r2SCAN gives the Nb-Ti-Mn compound NbTiMn<sub>4</sub> (F-43m, no. 216) (remark: doubtful; without LO-TO splitting) a highest-frequency Γ mode without LO–TO splitting of 384 cm^-1. r2SCAN predicts that MoN (molybdenum nitride) (P6<sub>3</sub>/mmc, no. 194) (remark: without LO-TO splitting) has a highest-frequency Γ mode without LO–TO splitting of 604 cm^-1. r2SCAN gives AgMnCrS<sub>4</sub> (silver manganese chromium sulfide) (Imma, no. 74) (remark: without LO-TO splitting) a highest-frequency Γ mode without LO–TO splitting of 380 cm^-1. HSE06 gives VMn3 (Pm-3m) (remark: without LO-TO splitting) a highest-frequency Γ mode without LO–TO splitting of 367 cm^-1. optPBE-vdW gives C<sub>3</sub>S<sub>2</sub> (Cmce, no. 64) (external pressure of 1 GPa) (remark: without LO-TO splitting) a highest-frequency Γ mode without LO–TO splitting of 2138 cm^-1. PBEsol predicts that LaRuIrP<sub>2</sub> (lanthanum ruthenium iridium phosphide) (I-4m2, no. 119) (remark: without LO-TO splitting) has a highest-frequency Γ mode without LO–TO splitting of 410 cm^-1. r2SCAN gives CsLuS<sub>2</sub> (cesium lutetium sulfide) (P6<sub>3</sub>/mmc, no. 194) (remark: without LO-TO splitting) a highest-frequency Γ mode without LO–TO splitting of 289 cm^-1. SevenNet-0 (machine-learned potential) predicts that YNiP<sub>2</sub> (yttrium nickel phosphide) (I-4m2, no. 119) (remark: without LO-TO splitting) has a highest-frequency Γ mode without LO–TO splitting of 393 cm^-1. PET-OMAD-S (machine-learned potential) predicts that MoNbSiGe (Pmm2, no. 25) (remark: without LO-TO splitting) has a highest-frequency Γ mode without LO–TO splitting of 408 cm^-1. PET-OMat-S (machine-learned potential) predicts that Ti<sub>2</sub>WC<sub>2</sub> (titanium tungsten carbide) (R3m, no. 160) (remark: without LO-TO splitting) has a highest-frequency Γ mode without LO–TO splitting of 668 cm^-1. PET-OMat-S (machine-learned potential) gives the Ti-Fe-In compound TiFe<sub>3</sub>In<sub>2</sub> (P4/mmm, no. 123) (remark: without LO-TO splitting) a highest-frequency Γ mode without LO–TO splitting of 221 cm^-1. EAM (force field) predicts that the Au-Cu compound Au<sub>7</sub>Cu<sub>2</sub> (P-31m, no. 162) (remark: without LO-TO splitting) has a highest-frequency Γ mode without LO–TO splitting of 163 cm^-1. r2SCAN predicts that SrBe3O4 (P-62c) (remark: without LO-TO splitting) has a highest-frequency Γ mode without LO–TO splitting of 1004 cm^-1. HSE06 predicts that NiB<sub>4</sub> (nickel boride) (R-3m, no. 166) (+1% equibiaxial strain in (0001)) (remark: without LO-TO splitting) has a highest-frequency Γ mode without LO–TO splitting of 983 cm^-1. r2SCAN predicts that LiErSe<sub>2</sub> (lithium erbium selenide) (R-3m, no. 166) (remark: without LO-TO splitting) has a highest-frequency Γ mode without LO–TO splitting of 252 cm^-1. r2SCAN gives YOF (Pbca, no. 61) (remark: without LO-TO splitting) a highest-frequency Γ mode without LO–TO splitting of 592 cm^-1. PBEsol predicts that the Sc-Ti-Ni compound ScTiNi<sub>2</sub> (P4/mmm, no. 123) (remark: without LO-TO splitting) has a highest-frequency Γ mode without LO–TO splitting of 275 cm^-1. r2SCAN gives Ba<sub>2</sub>BiCmO<sub>6</sub> (P2<sub>1</sub>/c, no. 14) (remark: without LO-TO splitting) a highest-frequency Γ mode without LO–TO splitting of 616 cm^-1. HSE06 predicts that MgCdZn2Se2S2 (C2) (-2.25% biaxial strain in the (001) plane, other dimensions held) (remark: without LO-TO splitting) has a highest-frequency Γ mode without LO–TO splitting of 381 cm^-1. PET-OMat-S+D3(BJ) (machine-learned potential) predicts that ordered Ga<sub>0.625</sub>Al<sub>0.375</sub>Te<sub>0.125</sub>Se<sub>0.875</sub> (P3m1, no. 156) (-0.75% equibiaxial strain in (0001)) (remark: without LO-TO splitting) has a highest-frequency Γ mode without LO–TO splitting of 451 cm^-1. r2SCAN predicts that NiAs-type TiS (remark: without LO-TO splitting) has a highest-frequency Γ mode without LO–TO splitting of 347 cm^-1. r2SCAN predicts that Al<sub>2</sub>YB<sub>2</sub>N<sub>5</sub> (Imm2, no. 44) (remark: without LO-TO splitting) has a highest-frequency Γ mode without LO–TO splitting of 924 cm^-1. vdW-DF-cx gives alpha-GeSe (remark: without LO-TO splitting) a highest-frequency Γ mode without LO–TO splitting of 216 cm^-1. Experiment gives GeSe (gamma, hexagonal layered, P63mc) a highest zone-centre phonon of 269 cm⁻¹ (Raman spectroscopy). PBEsol gives the Ca-Ni-In compound CaNi<sub>2</sub>In<sub>2</sub> (I4/mmm, no. 139) (remark: without LO-TO splitting) a highest-frequency Γ mode without LO–TO splitting of 269 cm^-1.